First-principles data

Hg2Mg2Sr [I4/mmm], ε_biax = +1.6% in the (100) plane | MACE-MPA-0 (machine-learned potential) | atomic volume 27.0 Å³ per atom
Co5Ge5Li3ScTiV3 [Cm] | optB86b-vdW | atomic volume 12.8 Å³ per atom
F3Y [Pm-3m] | r2SCAN | atomic volume 20.6 Å³ per atom; vs measured: F3Y (Pnma): volume = 11.95 Å³/atom (diffraction)
AgSbAs2 [I-42d] | r2SCAN | atomic volume 27.4 Å³ per atom
PrAgGa [Imm2] | r2SCAN | atomic volume 22.9 Å³ per atom
Ni3AuSi6 [R-3m] | r2SCAN | atomic volume 13.7 Å³ per atom
PdTi2V3 [R-3m] | PBEsol | atomic volume 14.6 Å³ per atom
ZnAl2SiN4 [I-42m] | PET-MAD-S 1.6 (machine-learned potential) | atomic volume 10.3 Å³ per atom
AgGaHg2S4 [I-42m], ε_biax = +2% in the (001) plane | LDA | atomic volume 22.7 Å³ per atom
F8Ga2RbTl [I-4] | r2SCAN | atomic volume 17.4 Å³ per atom
AlAs2Cs2Li [P-4m2] | r2SCAN+rVV10 | atomic volume 27.7 Å³ per atom
BiO6SiV [Pc] | r2SCAN+rVV10 | atomic volume 15.3 Å³ per atom